## Ba2BiCoO5 in No. 36
r2SCAN+U results
largest spin magnetic moment in an atom-centered sphere: 2.75 μB
energy of the most stable non-altermagnetic spin configuration with respect to the most stable altermagnetic one: -52 meV per magnetic atom

## Nb2Cr3Ru in No. 194
r²SCAN results
largest spin magnetic moment in an atom-centered sphere: 1.71 μB

## CoGaAlS4 in No. 91
r²SCAN results
largest spin magnetic moment in an atom-centered sphere: 2.42 μB
energy of the most stable non-altermagnetic spin configuration with respect to the most stable altermagnetic one: -10 meV per magnetic atom

## HfCo3Ga2 in No. 65
r²SCAN results
largest spin magnetic moment in an atom-centered sphere: 1.08 μB

## Cr5Rh6Si in Immm
r²SCAN results
largest spin magnetic moment in an atom-centered sphere: 2.92 μB

## LaFeRhGe2 in I-4m2
r²SCAN results
largest spin magnetic moment in an atom-centered sphere: 2.90 μB

## Fr2NaCuF6 in No. 225
r²SCAN results
largest spin magnetic moment in an atom-centered sphere: 1.21 μB

## C12H8MnN2Se3Sn in P-1
r2SCAN+rVV10 results
largest spin magnetic moment in an atom-centered sphere: 4.10 μB

## MnSnTeO6 in No. 163
r2SCAN+U results
largest spin magnetic moment in an atom-centered sphere: 4.36 μB
average spin splitting in the highest 1 eV of occupied states: 0.007 eV
mean spin splitting ⟨ΔE_s⟩ of the empty bands (lowest 1 eV): 0.004 eV
energy of the most stable non-altermagnetic spin configuration with respect to the most stable altermagnetic one: 1.1 meV per magnetic atom
experiment: MnSnTeO6 (chiral trigonal, MnSb2O6 type, P321): ordered moment = 5.1 μB (for Mn, 3 K, neutron powder diffraction)

## Cs2Li2NpS4 in No. 12
r2SCAN+rVV10 results
largest spin magnetic moment in an atom-centered sphere: 2.93 μB

## Ba7Ir6O19 in No. 12
r²SCAN results
largest spin magnetic moment in an atom-centered sphere: 0.28 μB

## V4Pd5 in I4/mmm
r²SCAN results
largest spin magnetic moment in an atom-centered sphere: 1.54 μB
energy of the most stable non-altermagnetic spin configuration with respect to the most stable altermagnetic one: -109 meV per magnetic atom

## YMn2GeN in Cmcm
r²SCAN results
largest spin magnetic moment in an atom-centered sphere: 2.81 μB
energy of the most stable non-altermagnetic spin configuration with respect to the most stable altermagnetic one: -185 meV per magnetic atom

## MgRuF6 in No. 163
r²SCAN results
largest spin magnetic moment in an atom-centered sphere: 1.18 μB
average spin splitting in the highest 1 eV of occupied states: 0.046 eV
mean spin splitting ⟨ΔE_s⟩ of the empty bands (lowest 1 eV): 0.024 eV

## CsAgCoCl4 in No. 11
r2SCAN+U+rVV10 results
largest spin magnetic moment in an atom-centered sphere: 2.55 μB

## ZrMn6Sn6 in No. 191
r²SCAN results
largest spin magnetic moment in an atom-centered sphere: 3.63 μB
energy of the most stable non-altermagnetic spin configuration with respect to the most stable altermagnetic one: -128 meV per magnetic atom
experiment: ordered moment = 2.11 μB (for Mn, at 2 K, by neutron diffraction)